Calculated properties

zinc-blende Ge0.5Si0.5 by r2SCAN+rVV10 → G 64 GPa, Young's modulus of elasticity 154 GPa
rubidium manganese tribromide (RbMnBr3) (P63cm) by r2SCAN+U+rVV10 → G 6.6 GPa, Young's modulus of elasticity 17.7 GPa, Poisson's ratio 0.34, ρ 4.11 g/cm³, bulk modulus B 19.0 GPa, universal anisotropy index A^U 2.4 [experiment: RbMnBr3 (CsNiCl3 type, P63/mmc): density 4 g/cm³ (X-ray diffraction)]
YMg2Rh (Cmcm) by r2SCAN → G 30.0 GPa, Young's modulus of elasticity 78.5 GPa, Poisson's ratio 0.31, ρ 4.67 g/cm³, bulk modulus B 67.7 GPa, universal anisotropy index A^U 1.2
Ag8ZnGa2 (C2/m) by r2SCAN → G 25.0 GPa, Young's modulus of elasticity 69.1 GPa, Poisson's ratio 0.38, ρ 9.64 g/cm³, bulk modulus B 99.7 GPa, universal anisotropy index A^U 2.7
LiSbO3 (Pnna) by r2SCAN → G 71 GPa, Young's modulus of elasticity 177 GPa
Bi2FeSnO6 (P21/c) by r2SCAN+U → G 56.5 GPa, Young's modulus of elasticity 150 GPa, Poisson's ratio 0.33, ρ 8.77 g/cm³, bulk modulus B 146 GPa, universal anisotropy index A^U 0.36
Sr3CdO4 (Pm-3m) by r2SCAN → G 60 GPa, Young's modulus of elasticity 150 GPa
dicobalt germanide (Co2Ge) (Pnma) by r2SCAN → G 85.7 GPa, Young's modulus of elasticity 225 GPa, Poisson's ratio 0.31, ρ 9.30 g/cm³, bulk modulus B 200 GPa, universal anisotropy index A^U 0.12 [experiment: Co2Ge (hexagonal, P63/mmc): density 8.91 g/cm³ (theoretical)]
CsCl-type iron monosilicide by r2SCAN → G 138 GPa, Young's modulus of elasticity 355 GPa [experiment: FeSi (P213): shear modulus 116.5 GPa (ultrasonic interferometry with synchrotron X-rays), Young's modulus 310 GPa]
FeNi4Ir (Cmmm) by r2SCAN → G 107 GPa, Young's modulus of elasticity 279 GPa, Poisson's ratio 0.30, ρ 11.6 g/cm³, bulk modulus B 229 GPa, universal anisotropy index A^U 0.93
GdZnGa (P63/mmc) by r2SCAN → G 54.5 GPa, Young's modulus of elasticity 132 GPa, Poisson's ratio 0.21, ρ 7.92 g/cm³, bulk modulus B 73.2 GPa, universal anisotropy index A^U 0.93
Sc5Al2As (I4/mcm) by r2SCAN → G 47.7 GPa, Young's modulus of elasticity 118 GPa, Poisson's ratio 0.23, ρ 3.57 g/cm³, bulk modulus B 73.6 GPa, universal anisotropy index A^U 0.79